Simulation summary

crystal; symmetry; case; expt.; theory; result
MgTaCo2; P4/mmm; -; -; r2SCAN meta-GGA; "D(E_F) with spin-orbit interaction 0.41 per eV per atom; cohesive energy including spin-orbit coupling 4.72 eV/atom"
Cu3Au-type Pd3Pb; -; -; formation enthalpy = -118.4 kJ/mol (high-temperature direct synthesis calorimetry); r2SCAN meta-GGA; heat of formation -0.32 eV/atom
Rh5Pt; Cmmm; -; -; DFT (PBEsol); Debye temperature (elastic) 466.7 K
Ba2CeReO6; C2/m; -; -; r²SCAN+U; size of the spin moment per rhenium atom with spin-orbit interaction included 1.20 Bohr magnetons
4H-SiC; P63mc; Al on Si's site next to interstitial F; -; HSE06 hybrid DFT; "binding energy of the complex (Fermi energy at the valence band edge, > 0 is attractive) 1.09 eV; binding energy of the complex (Fermi energy at mid-gap, > 0 is attractive) -0.01 eV; binding energy of the complex (Fermi energy at the conduction band edge, > 0 is attractive) -0.15 eV; binding energy of the complex (neutral defects, > 0 is attractive) 2.97 eV"
C14H20Cl2N2Na2O7S2; C2; -; -; r²SCAN+rVV10 shifted to the HSE06 gap; "optical absorption edge at 1 μm⁻¹ (direct transitions only) 4.76 eV; calculated E_onset − E_g 0.04 eV; optical absorption edge at 10 μm⁻¹ (direct transitions only) 4.83 eV; α at 589 nm (direct transitions only) 0.00 per μm; ideal solar cell efficiency η (thickness L = 0.5 μm, direct absorption) 0.0 %"
AlPt5P; P4/mmm; -; -; r2SCAN meta-GGA; lowest zone-centre optic mode frequency (negative when imaginary) 65.80 cm^-1
Nb5Se2; I4/mmm; nanosheet, 2-layer slab; -; rVV10; cleavage energy 0.56 J/m^2
YInSeS; P-6m2; -; -; r²SCAN+rVV10 shifted to the HSE06 gap; "n_o(589 nm) 3.13; index of refraction for c-polarized light (589 nm) 3.30"
FePtSbO6; P-31c; -; -; r²SCAN+U; "m_e* in the ab plane 6.5 m_e; electron effective mass along c 8.7 m_e"
Pb2UTeO8; P2_1/c; -; -; r2SCAN meta-GGA; "Fröhlich electron-phonon coupling parameter for holes 3.40; E_b (hole polaron) 171 meV; hole effective mass including the polaron correction 3.2 m_e; mean polar LO phonon energy 48 meV"
Ta2Ni3S8; Pbam; P on S's site, site 4g at 0.01 0.85 0; -; HSE06 hybrid DFT; "transition level ε(-1/0) measured from the VBM 0.36 eV; transition level ε(-1/0) measured down from the CBM 0.73 eV"